Calculated properties

Calculations on Y3Mg3IrCuAu [P-6] with DFT (r2SCAN) yield an energy above the convex hull of 0.0 meV/atom, an atomisation energy per atom of 4.12 eV/atom, a total DOS at the Fermi energy of 0.87 per eV per atom, an unrenormalised electronic heat capacity coefficient of 18.45 mJ/(mol K²), a mass density of 6.80 g/cm^3 and a formation energy E_f calculated with spin–orbit coupling (SOC) of -0.574 eV/atom.

With DFT (r2SCAN), we obtain for SrRhIrGe2 [P4/nmm] an energy above the convex hull of 68 meV/atom, an atomisation energy per atom of 5.15 eV/atom, a total DOS at the Fermi energy of 0.46 per eV per atom, an unrenormalised electronic heat capacity coefficient of 5.45 mJ/(mol K²), a mass density of 9.34 g/cm^3 and a formation energy E_f calculated with spin–orbit coupling (SOC) of -0.717 eV/atom.

With DFT (r2SCAN), we obtain for HfSb [Cmcm] an energy above the convex hull of 0.0 meV/atom, an atomisation energy per atom of 5.08 eV/atom, a total DOS at the Fermi energy of 0.57 per eV per atom, an unrenormalised electronic heat capacity coefficient of 2.70 mJ/(mol K²), a mass density of 10.87 g/cm^3 and a formation energy E_f calculated with spin–orbit coupling (SOC) of -0.627 eV/atom.

With DFT (r2SCAN), we obtain for ZnPt3 [I4/mmm] an energy above the convex hull of 0.0 meV/atom, an atomisation energy per atom of 4.99 eV/atom, a total DOS at the Fermi energy of 0.69 per eV per atom, an unrenormalised electronic heat capacity coefficient of 6.52 mJ/(mol K²), a mass density of 18.26 g/cm^3 and a formation energy E_f calculated with spin–orbit coupling (SOC) of -0.338 eV/atom.

Calculations on SrAlSi [P-6m2] with DFT (r2SCAN) yield an energy above the convex hull of 0.0 meV/atom, an atomisation energy per atom of 3.82 eV/atom, a total DOS at the Fermi energy of 0.39 per eV per atom, an unrenormalised electronic heat capacity coefficient of 2.73 mJ/(mol K²) and a mass density of 3.17 g/cm^3. Experimentally, SrAlSi (phase not stated) has a Sommerfeld coefficient of 5.4 mJ/(mol K²).

Calculations on GaNb5Si2 [I4/mcm] with DFT (r2SCAN) yield an energy above the convex hull of 70 meV/atom, an atomisation energy per atom of 6.13 eV/atom, a total DOS at the Fermi energy of 0.64 per eV per atom, an unrenormalised electronic heat capacity coefficient of 12.08 mJ/(mol K²) and a mass density of 7.53 g/cm^3.

With DFT (r2SCAN), we obtain for Sc4RhGa3 [Pmm2] an energy above the convex hull of 49 meV/atom, an atomisation energy per atom of 4.49 eV/atom, a total DOS at the Fermi energy of 0.61 per eV per atom, an unrenormalised electronic heat capacity coefficient of 11.60 mJ/(mol K²) and a mass density of 5.37 g/cm^3.

With DFT (r2SCAN), we obtain for Au3Pd [Pmmn] an energy above the convex hull of 13 meV/atom, an atomisation energy per atom of 3.67 eV/atom, a total DOS at the Fermi energy of 0.28 per eV per atom, an unrenormalised electronic heat capacity coefficient of 2.68 mJ/(mol K²), a mass density of 17.17 g/cm^3 and a formation energy E_f calculated with spin–orbit coupling (SOC) of -0.087 eV/atom. Experiment gives Au3Pd (alloy, Fm-3m) a formation enthalpy of -32 kJ/mol (298 K, direct reaction calorimetry).

Calculations on BaMg2Ag4Zn [R-3m] with DFT (r2SCAN) yield an energy above the convex hull of 105 meV/atom, an atomisation energy per atom of 2.43 eV/atom, a total DOS at the Fermi energy of 0.42 per eV per atom, an unrenormalised electronic heat capacity coefficient of 7.84 mJ/(mol K²) and a mass density of 6.25 g/cm^3.

Calculations on InCu2Mg2 [C2/m] with DFT (r2SCAN) yield an energy above the convex hull of 31 meV/atom, an atomisation energy per atom of 2.82 eV/atom, a total DOS at the Fermi energy of 0.27 per eV per atom, an unrenormalised electronic heat capacity coefficient of 3.15 mJ/(mol K²) and a mass density of 5.49 g/cm^3.

Calculations on Au2AgMgSr [I-4m2] with DFT (r2SCAN) yield an energy above the convex hull of 25 meV/atom, an atomisation energy per atom of 3.21 eV/atom, a total DOS at the Fermi energy of 0.35 per eV per atom, an unrenormalised electronic heat capacity coefficient of 4.15 mJ/(mol K²), a mass density of 8.88 g/cm^3 and a formation energy E_f calculated with spin–orbit coupling (SOC) of -0.568 eV/atom.

With DFT (r2SCAN), we obtain for Cr2Ti4Ge5 [Ibam] an energy above the convex hull of 0.0 meV/atom, an atomisation energy per atom of 4.59 eV/atom, a total DOS at the Fermi energy of 0.59 per eV per atom, an unrenormalised electronic heat capacity coefficient of 15.4 mJ/(mol K²) and a mass density of 6.57 g/cm^3.

Calculations on La9In3N2 [P-3m1] with DFT (r2SCAN) yield an energy above the convex hull of 34 meV/atom, an atomisation energy per atom of 4.55 eV/atom, a total DOS at the Fermi energy of 0.64 per eV per atom, an unrenormalised electronic heat capacity coefficient of 21.3 mJ/(mol K²) and a mass density of 6.64 g/cm^3.

With DFT (r2SCAN), we obtain for Ga2AgSc6 [P4_2/mnm] an energy above the convex hull of 101 meV/atom, an atomisation energy per atom of 3.96 eV/atom, a total DOS at the Fermi energy of 0.82 per eV per atom, an unrenormalised electronic heat capacity coefficient of 17.28 mJ/(mol K²) and a mass density of 4.52 g/cm^3.

With DFT (r2SCAN), we obtain for FeNb5 [P4/mmm] an energy above the convex hull of 44 meV/atom, an atomisation energy per atom of 6.10 eV/atom, a total DOS at the Fermi energy of 1.05 per eV per atom, an unrenormalised electronic heat capacity coefficient of 14.82 mJ/(mol K²) and a mass density of 8.50 g/cm^3.

With DFT (r2SCAN), we obtain for MoTi4Ge3 [I4/mcm] an energy above the convex hull of 0.0 meV/atom, an atomisation energy per atom of 5.16 eV/atom, a total DOS at the Fermi energy of 0.50 per eV per atom, an unrenormalised electronic heat capacity coefficient of 9.52 mJ/(mol K²) and a mass density of 6.69 g/cm^3.

Calculations on ordered Mg0.5Zn0.5HfRh2 [R-3m] with DFT (r2SCAN) yield an energy above the convex hull of 3 meV/atom, an atomisation energy per atom of 5.61 eV/atom, a total DOS at the Fermi energy of 0.17 per eV per atom, an unrenormalised electronic heat capacity coefficient of 1.64 mJ/(mol K²), a mass density of 11.52 g/cm^3 and a formation energy E_f calculated with spin–orbit coupling (SOC) of -0.904 eV/atom.

Calculations on Sn2IrSc6 [P-62m] with DFT (r2SCAN) yield an energy above the convex hull of 37 meV/atom, an atomisation energy per atom of 4.92 eV/atom, a total DOS at the Fermi energy of 0.68 per eV per atom, an unrenormalised electronic heat capacity coefficient of 14.40 mJ/(mol K²), a mass density of 5.72 g/cm^3 and a formation energy E_f calculated with spin–orbit coupling (SOC) of -0.717 eV/atom.

Calculations on Ga6Ni6Ca [Immm] with DFT (r2SCAN) yield an energy above the convex hull of 22 meV/atom, an atomisation energy per atom of 4.04 eV/atom, a total DOS at the Fermi energy of 0.51 per eV per atom, an unrenormalised electronic heat capacity coefficient of 15.6 mJ/(mol K²) and a mass density of 7.72 g/cm^3.

Calculations on AlRuCoFe [F-43m] with DFT (r2SCAN) yield an energy above the convex hull of 103 meV/atom, an atomisation energy per atom of 5.18 eV/atom, a total DOS at the Fermi energy of 0.58 per eV per atom, an unrenormalised electronic heat capacity coefficient of 5.44 mJ/(mol K²) and a mass density of 8.13 g/cm^3.

With r2SCAN+U, we obtain for Ir2NiCa7O12 [R32] an energy above the convex hull of 54 meV/atom, a total DOS at the Fermi energy of 0.09 per eV per atom, an unrenormalised electronic heat capacity coefficient of 4.6 mJ/(mol K²), a mass density of 5.57 g/cm^3 and a formation energy E_f calculated with spin–orbit coupling (SOC) of -2.479 eV/atom.

Calculations on Pd2CoLa6 [P2_1/c] with DFT (r2SCAN) yield an energy above the convex hull of 38 meV/atom, an atomisation energy per atom of 4.43 eV/atom, a total DOS at the Fermi energy of 1.03 per eV per atom, an unrenormalised electronic heat capacity coefficient of 21.78 mJ/(mol K²) and a mass density of 6.69 g/cm^3.

Calculations on BaPt2O6 [P-31m] with DFT (r2SCAN) yield an energy above the convex hull of 45 meV/atom, an atomisation energy per atom of 4.53 eV/atom, a total DOS at the Fermi energy of 0.08 per eV per atom, an unrenormalised electronic heat capacity coefficient of 1.62 mJ/(mol K²), a mass density of 7.50 g/cm^3 and a formation energy E_f calculated with spin–orbit coupling (SOC) of -1.182 eV/atom.

Calculations on CuCaF6 [R-3m] with DFT (r2SCAN) yield an energy above the convex hull of 68 meV/atom, an atomisation energy per atom of 3.77 eV/atom, a total DOS at the Fermi energy of 0.22 per eV per atom, an unrenormalised electronic heat capacity coefficient of 4.16 mJ/(mol K²) and a mass density of 3.97 g/cm^3.

With DFT (r2SCAN), we obtain for AuPt2MgO6 [Cmmm] an energy above the convex hull of 63 meV/atom, an atomisation energy per atom of 4.31 eV/atom, a total DOS at the Fermi energy of 0.23 per eV per atom, an unrenormalised electronic heat capacity coefficient of 5.4 mJ/(mol K²), a mass density of 10.1 g/cm^3 and a formation energy E_f calculated with spin–orbit coupling (SOC) of -0.973 eV/atom.

With DFT (r2SCAN), we obtain for Sr2Pd3PtAs4 [P-4m2] an energy above the convex hull of 60 meV/atom, an atomisation energy per atom of 4.13 eV/atom, a total DOS at the Fermi energy of 0.48 per eV per atom, an unrenormalised electronic heat capacity coefficient of 11.4 mJ/(mol K²), a mass density of 8.21 g/cm^3 and a formation energy E_f calculated with spin–orbit coupling (SOC) of -0.816 eV/atom.

Calculations on Ga4InMg [Immm] with DFT (r2SCAN) yield an energy above the convex hull of 83 meV/atom, an atomisation energy per atom of 2.57 eV/atom, a total DOS at the Fermi energy of 0.34 per eV per atom, an unrenormalised electronic heat capacity coefficient of 4.74 mJ/(mol K²) and a mass density of 5.71 g/cm^3.

Calculations on IrRb2BrCl5 [I4mm] with r2SCAN+rVV10 yield an energy above the convex hull of 4 meV/atom, an atomisation energy per atom of 3.37 eV/atom, a total DOS at the Fermi energy of 0.66 per eV per atom, an unrenormalised electronic heat capacity coefficient of 13.95 mJ/(mol K²), a mass density of 4.29 g/cm^3 and a formation energy E_f calculated with spin–orbit coupling (SOC) of -1.469 eV/atom.

Calculations on Sn3Pd4SrBa2 [P-4m2] with DFT (r2SCAN) yield an energy above the convex hull of 62 meV/atom, an atomisation energy per atom of 3.94 eV/atom, a total DOS at the Fermi energy of 0.58 per eV per atom, an unrenormalised electronic heat capacity coefficient of 13.7 mJ/(mol K²), a mass density of 7.32 g/cm^3 and a formation energy E_f calculated with spin–orbit coupling (SOC) of -0.730 eV/atom.

Calculations on NiMg2Si2 [C2/m] with DFT (r2SCAN) yield an energy above the convex hull of 26 meV/atom, an atomisation energy per atom of 3.78 eV/atom, a total DOS at the Fermi energy of 0.29 per eV per atom, an unrenormalised electronic heat capacity coefficient of 3.45 mJ/(mol K²) and a mass density of 3.45 g/cm^3.

Calculations on CuNi6Mo [P4/mmm] with DFT (r2SCAN) yield an energy above the convex hull of 20 meV/atom, an atomisation energy per atom of 4.69 eV/atom, a total DOS at the Fermi energy of 0.68 per eV per atom, an unrenormalised electronic heat capacity coefficient of 12.88 mJ/(mol K²) and a mass density of 9.57 g/cm^3.

With DFT (r2SCAN), we obtain for Sn2Sr [Fd-3m] an energy above the convex hull of 143 meV/atom, an atomisation energy per atom of 3.23 eV/atom, a total DOS at the Fermi energy of 0.30 per eV per atom, an unrenormalised electronic heat capacity coefficient of 2.13 mJ/(mol K²), a mass density of 5.93 g/cm^3 and a formation energy E_f calculated with spin–orbit coupling (SOC) of -0.459 eV/atom.